DFT results

| formula | symmetry | method | remark | average volume per atom [Å³/atom] | lab value |
|---|---|---|---|---|---|
| tetragonal Rb | I4/mmm, no. 139 | WC | doubtful: it relaxed to a cell whose proportions differ from the given one's by over 8% | 72.3 | Rb (Im-3m): volume 87.10 Å³/atom (5 K, diffraction) |
| rhombohedral LiBiSe2 (lithium bismuth selenide) | R-3m, no. 166 | r2SCAN | - | 24.3 | - |
| BaHfIrAl | F-43m | LDA | - | 19.6 | - |
| cubic AgSbO3 | Fd-3m, no. 227 | r2SCAN | - | 13.6 | volume 13.44 Å³/atom (298 K, diffraction) |
| Rb2AcUSe4 | P2/m | r2SCAN+rVV10 | - | 34.1 | - |
| monoclinic Ba2RbTeO6 | P2_1/c, no. 14 | r2SCAN | - | 17.8 | - |
| tetragonal LiO (lithium oxide) | P4_2/mnm, no. 136 | LDA | - | 9.2 | LiO (P63/mmc): volume 8.47 Å³/atom (diffraction) |
| rhombohedral intermetallic CoCu6 | R-3, no. 148 | PET-OMat-S (machine-learned potential) | - | 11.6 | - |
| triclinic Ca3MgFe2C6O18 | P-1, no. 2 | r2SCAN+U | - | 10.9 | - |
| tetragonal intermetallic ScZr2Pt2 | P4/mbm, no. 127 | r2SCAN | - | 19.9 | - |
| tetragonal LaIn2HgSi (lanthanum indium mercury silicide) | I4mm, no. 107 | HSE06 | - | 24.9 | - |
| W2GaC | R3m | PET-OMAD-S (machine-learned potential) | - | 12.9 | - |